Calculated properties

Crystal & Symmetry & System & Functional & Remark & Result & observed \\
\hline
IrAu$_{4}$Zn$_{5}$ & P4/mmm & - & DFT-r2SCAN & - & ε$_{2}$^inter(0.5 eV) 81; ε$_{2}$^inter(0.75 eV) 52; ε$_{2}$^inter(1 eV) 43; ε$_{2}$^inter(1.25 eV) 26; ε$_{2}$^inter(1.5 eV) 19; ε$_{2}$^inter(2 eV) 10 & - \\
Cs$_{2}$Sb & Pnma & - & DFT-PBEsol & it relaxed far from the starting structure & cell length a 16.222 Å; lattice constant b 6.437 Å; cell length c 10.790 Å & a = 15.985, b = 6.319, c = 10.995 Å (diffraction, on the paper's own axes) \\
Gd$_{3}$BiO$_{3}$ & C2/m & at 300 K & DFT-r2SCAN & - & cutoff frequency for 50% of the phonon heat transport 43 1/cm; cutoff frequency for 90% of the phonon heat transport 128 1/cm & - \\
Y$_{4}$Ga$_{5}$Ge$_{2}$ & P2/m & - & DFT-r2SCAN & - & V/N 21.5 Å^3/atom & - \\
ScPdAgAu & I$\bar{4}$m2 & - & DFT-r2SCAN & - & distance between the nearest palladium and gold atoms 2.88 Å; distance between the nearest scandium and silver atoms 2.88 Å & - \\
TlP3O9 & Cc & - & DFT-r2SCAN & - & electron effective mass along a direction 19° from [100] 0.86 m_e; electron effective mass in a direction tilted 19 degrees from the perpendicular to the ab plane 1.1 m_e; effective electron mass in the b direction 1.3 m_e & - \\
Sc$_{2}$Rh$_{3}$O$_{8}$ & C2/m & - & DFT-r2SCAN & - & Sc 3d PDOS per atom integrated over occupied states 1.1; centroid of the occupied Sc 3d PDOS (E$_{F}$ = 0) -4.28 eV; Rh 4d PDOS per atom integrated over occupied states 7.2; centroid of the occupied Rh 4d PDOS (E$_{F}$ = 0) -2.86 eV; O 2p PDOS per atom integrated over occupied states 4.9; centroid of the occupied O 2p PDOS (E$_{F}$ = 0) -4.39 eV & - \\
(110)-oriented BaPt$_{2}$Sb$_{2}$ surface & C2/m & 9.5 Å film & DFT-PBEsol & - & γ$_{surf}$ 0.70 J/m² & - \\
(105)-oriented Sr$_{2}$Cu$_{2}$CoO$_{2}$S$_{2}$ surface & I4/mmm & - & HSE06, as a correction to r2SCAN+rVV10 & about 0.5 eV less on a face of like energy & surface ionization energy I from DFT-HSE06 4.56 eV; surface HSE06 electron affinity 1.83 eV & - \\
SrZnGa$_{2}$Sn & Imm2 & - & PET-OMat-S (machine-learned potential) & - & compression modulus 43 GPa & - \\
film of tetragonal MgSiAs$_{2}$(110) on tetragonal ZnGeAs$_{2}$(110) & - & - & r2SCAN+rVV10 & not checked against measurements & valence band lineup (MgSiAs$_{2}$ measured from ZnGeAs$_{2}$) -0.60 eV; conduction band lineup (MgSiAs$_{2}$ measured from ZnGeAs$_{2}$) 0.25 eV & - \\
KNa$_{3}$Th$_{2}$Te$_{6}$ & C2/m & - & r2SCAN+rVV10 & - & electric field gradient (EFG) V$_{zz}$ at potassium nuclei 0.99 ×10²¹ V/m²; EFG asymmetry (K) 0.69; K NQCC (absolute value) 1.44 MHz; max. NQR freq. (K) 0.775 MHz; electric field gradient (EFG) V$_{zz}$ at thorium nuclei -8.64 ×10²¹ V/m²; EFG asymmetry (Th) 0.74 & - \\
LaYPt$_{4}$Ge$_{4}$ & P4mm & - & DFT-r2SCAN & - & unscreened Drude plasma energy 4.57 eV; minimum unscreened plasma energy over polarizations 2.54 eV; lowest volume plasmon energy E$_{p}$ 15.76 eV; −ε′/ε″ (633 nm) 0.32; solar-weighted absorptance of an optically thick sample 42 %; daylight transmittance of a 10 nm film 39 % & - \\
SrTiO3 & P4mm & - & DFT-r2SCAN & - & refractive index n$_{⊥}$ for polarisation normal to c 2.364; n$_{c}$ 2.327 & SrTiO3 (Pm-3m): refractive index = 2.3977 (at 610 nm), refractive index = 2.409 (single crystal, at 589 nm, Verneuil boule) \\
In5GaSn & Imma & - & DFT-r2SCAN & - & plasma frequency ω$_{p}$ 6.34 eV; RMS Fermi velocity 9.14 ×10⁵ m/s; ρλ 12.0 ×10⁻¹⁶ Ω m²; minimum plasma frequency 5.70 eV; largest intraband plasma frequency 7.00 eV; resistivity × MFP along the best axis 10.2 ×10⁻¹⁶ Ω m² & - \\
(001)-oriented MnCo$_{5}$Al$_{6}$ surface & Cmmm & outermost layer a half layer of MnCo$_{2}$, subsurface 3 Al & DFT-r2SCAN & - & outward relaxation of surface Mn atoms relative to the slab center 0.34 Å; outward relaxation of surface Co atoms relative to the slab center -0.08 Å & - \\
MgPuS$_{2}$ & P$\bar{3}$m1 & - & DFT-r2SCAN & - & plasma frequency ω$_{p}$ 0.33 eV; RMS Fermi velocity 1.11 ×10⁵ m/s; ρλ 720 ×10⁻¹⁶ Ω m²; minimum plasma frequency 0.16 eV; largest intraband plasma frequency 0.39 eV; resistivity × MFP along the best axis 520 ×10⁻¹⁶ Ω m² & - \\
Ca$_{3}$MgPd$_{3}$ & Cmcm & - & DFT-r2SCAN & - & unscreened Drude plasma energy 3.73 eV; minimum unscreened plasma energy over polarizations 3.56 eV; lowest volume plasmon energy E$_{p}$ 9.07 eV; −ε′/ε″ (633 nm) 0.90; solar-weighted absorptance of an optically thick sample 36 %; daylight transmittance of a 10 nm film 49 % & - \\
Cs4Pr6OsI13 & C2/m & - & r2SCAN+rVV10 & - & shear modulus 8.1 GPa; Young modulus 21.2 GPa; Poisson's ratio 0.30; ρ 5.02 g cm⁻³; bulk modulus 17.7 GPa; universal elastic anisotropy (A$_{U}$) 0.56 & - \\
ScHfTiN$_{3}$ & P3m1 & - & DFT-r2SCAN & - & enthalpy of formation -2.02 eV/atom & - \\
LaY3B24 & Pmmm & - & DFT-r2SCAN & - & unscreened Drude plasma energy 5.53 eV; minimum unscreened plasma energy over polarizations 5.34 eV; lowest volume plasmon energy E$_{p}$ 1.88 eV; energy width of the transparent range above the plasmon 0.18 eV; solar-weighted absorptance of an optically thick sample 43 %; daylight transmittance of a 10 nm film 78 % & - \\
film of orthorhombic MoO$_{3}$(100) on cubic BaF$_{2}$(111) & - & - & r2SCAN+rVV10 with HSE06 band edges & - & valence band lineup (MoO$_{3}$ measured from BaF$_{2}$) -0.545 eV; conduction band lineup (MoO$_{3}$ measured from BaF$_{2}$) -6.18 eV & - \\
KNa2SbCl6 & R3 & - & LDA (VWN) & - & computed width of the largest electronic gap close to E$_{F}$ 3.521 eV; computed HOMO-LUMO gap 3.521 eV & - \\
Cs4USe5 & I4 & - & DFT-HSE06 & - & computed band-gap energy 1.76 eV & - \\
CdScPuO$_{6}$ & P$\bar{3}$1c & - & DFT-r2SCAN & - & distance between the nearest plutonium and oxygen atoms 2.00 Å; distance between the nearest scandium and oxygen atoms 2.11 Å; distance between the nearest cadmium and oxygen atoms 2.34 Å & - \\
RbPbPaS$_{4}$ & Imma & - & DFT-HSE06 & - & computed min. direct gap 2.20 eV; computed energy gap including spin-orbit interaction 1.78 eV; computed minimum direct band gap with spin-orbit coupling 1.97 eV & - \\
Li2TlF5 & Cmcm & - & DFT-r2SCAN & - & enthalpy of formation -2.53 eV/atom & - \\
(100)-oriented Sc$_{2}$CuAu$_{3}$ surface & P4mm & outermost layer ScCuAu, subsurface ScAu$_{2}$ & DFT-r2SCAN & - & electron work function 3.73 eV & - \\
KCO$_{2}$H & Cmcm & -2% biaxial strain in the (100) plane & r2SCANh & - & computed band-gap energy 5.85 eV & - \\
AgGa$_{3}$Al & P6$_{3}$mc & - & DFT-r2SCAN & - & hyperbolic bandwidth 0.00 eV; ⟨ε$_{2}$^inter⟩ (800–2500 nm) 113 & - \\
kesterite Ag$_{2}$ZnSnTe$_{4}$ & - & - & PET-OMat-S (machine-learned potential) & - & G$_{H}$ 14.14 GPa; E$_{VRH}$ 37.70 GPa; elastic stiffness c11 49.72 GPa; elastic stiffness c12 32.52 GPa; elastic stiffness c13 31.89 GPa; elastic stiffness c33 47.21 GPa & - \\
C$_{10}$H$_{8}$O$_{2}$ & P$\bar{1}$ & - & r2SCAN+rVV10 & - & energy above the hull (EAH) 319 meV/atom; E$_{coh}$ 5.14 eV/atom; ρ 1.56 g cm⁻³ & - \\